Within r²SCAN+U+rVV10, CoFeO2(OH)2 (Pmc21) is found to have an energy of formation of -1.3 eV/atom.
BrClCsISn (P4/mmm, tetragonal) (2 + 2 superlattice) was studied in PBE, where its hole mass (harmonic mean over directions) equals 0.058 m_e.
Within r²SCAN+rVV10, NiPd2S6 (P21/c, monoclinic) is found to have a density of 4.66 g/cm³, an energy above competing phases of 51 meV/atom and a cohesive energy of 3.92 eV/atom.
As4CuInSi4 (P2/c, monoclinic) was studied in HSE06, where its density equals 4.45 g/cm³ and its energy above competing phases equals 75 meV/atom.
Within r²SCAN+rVV10, O3PbTh (C2/m, monoclinic) (no spin) is found to have a volume of 17 Å³/atom.
Within PBE, CsLaTe2 (P63/mmc, hexagonal) is found to have an energy of formation of -1.5 eV/atom.
IrOs2O6 (P21/c) was studied in r²SCAN, where its density equals 11.58 g/cm³, its energy above competing phases equals 47 meV/atom, its cohesive energy equals 5.48 eV/atom and its states at Fermi level equals 0.49 per eV per atom.
wurtzite BN (at 7.5 GPa) was studied in WC, where its hole mass (harmonic mean over directions) equals 0.697 m_e.
Within r²SCAN, GeLaNaSe4 (Ama2, orthorhombic) is found to have a volume of 27 Å³/atom.
ordered In0.5Ga0.5Te (P4/mmm, tetragonal) was studied in PBEsol, where its bulk modulus equals 52 GPa.
RbTaS3 (Pna21) was studied in r²SCAN+rVV10, where its net moment equals 0.0 μB/atom.
Within r²SCAN, NpIrPtGaSi (Cmme) is found to have a density of 13.40 g/cm³, a cohesive energy of 5.84 eV/atom and a states at Fermi level of 0.505 per eV per atom.
fluorite-type H2Sm was studied in r²SCAN (remark: 4f moments left out), where its net moment equals 0.0 μB/atom.
ordered Mg0.5Zn0.5O (P-6m2, hexagonal) (-1% biaxial strain in the (10-10) plane) was studied in PBEsol, where its lattice constant c equals 4.238 Å, its density equals 4.549 g/cm³, its mean distance to the nearest neighbour equals 2.008 Å, its shortest distance from Zn to its first shell of neighbours equals 2.008 Å, its longest distance from Zn to its first shell of neighbours equals 2.119 Å and its strain normal to the (10-10) plane equals 1.228 %.
Within r²SCAN+rVV10, Ta6TiW (R-3m, rhombohedral) is found to have a net moment of 0.0 μB/atom.
Ir6NiY2 (R-3m, rhombohedral) was studied in r²SCAN, where its density equals 15.10 g/cm³, its energy above competing phases equals 12 meV/atom, its cohesive energy equals 6.76 eV/atom and its states at Fermi level equals 0.78 per eV per atom.
MgNa5SbSn (Pmmn, orthorhombic) was studied in r²SCAN+rVV10, where its calculated least direct gap equals 0.64 eV.
Within PBEsol, Ag3PdSr2 (Cm, monoclinic) is found to have a phonon-limited resistivity at 300 K along the best direction of 10.27 μΩ cm, a ratio of the highest to the lowest resistivity by direction of 1.41, a phonon-limited resistivity at 77 K by Ziman's formula of 2.47 μΩ cm, a rise of the phonon-limited resistivity with temperature at 300 K of 0.34 % per K, a Drude lifetime of the electrons at 300 K of 23.0 fs and a plasma energy in PBEsol of 4.24 eV.
Within r²SCANh, BaMg2P2 (P-3m1, trigonal) is found to have a calculated band gap of 2.0 eV.
Within r²SCAN, CuPY (P63/mmc, hexagonal) is found to have a shear modulus of 81 GPa and a Young's modulus of 199 GPa.
Ge2As2Te5 (P-3m1) was studied in HSE06, where its calculated least direct gap equals 0.59 eV.
Within LAK, C3Ta2Zr (P-3m1, trigonal) is found to have an energy of formation of -0.8 eV/atom.
tetragonal H2Zr (at 5 GPa) was studied in PBEsol, where its bulk modulus equals 160 GPa. Experimentally, H2Zr (body-centred tetragonal, I4/mmm) at ambient pressure has a bulk modulus of 119 GPa (powder, synchrotron X-ray diffraction in diamond anvil cell).
Within LDA, ordered Sc0.5Al0.5N (P3m1, trigonal) (remark: doubtful) is found to have a mean electron mass of 0.79 m_e.
Within PET-OMat-S (machine-learned potential), AuLi3Se2 (Cmme, orthorhombic) is found to have a lowest optical phonon at the zone centre (negative if imaginary) of -125.3 cm⁻¹.
VN (P-62m) was studied in r²SCAN, where its volume equals 9 Å³/atom. When VN (Fm-3m) is measured, the volume is 8.79 Å³/atom (diffraction).
Within r²SCAN+U, fluorite O2U is found to have a density of 10.86 g/cm³. Experimentally, it has a density of 10890 kg/m³ (300 K).
Within r²SCAN, Mn3Te4Ti (P-3m1, trigonal) is found to have a density of 6.14 g/cm³ and a cohesive energy of 3.53 eV/atom.
BiCoZr (F-43m, cubic) was studied in LDA, where its energy of formation equals -0.5 eV/atom.
B2 MgLa (Pm-3m) (-2% uniaxial strain along [001]) was studied in r²SCAN, where its phonon-limited resistivity at 300 K equals 60 μΩ cm.
Within HSE06@PBE, a two-dimensional crystal of AlAs2I2Nb (remark: doubtful) is found to have an ionization energy of 6.0 eV.
A two-dimensional crystal of S3SiZn (R3m, rhombohedral) (2 layers) was studied in PBE+D3(BJ), where its cleavage energy equals 0.5 J/m2.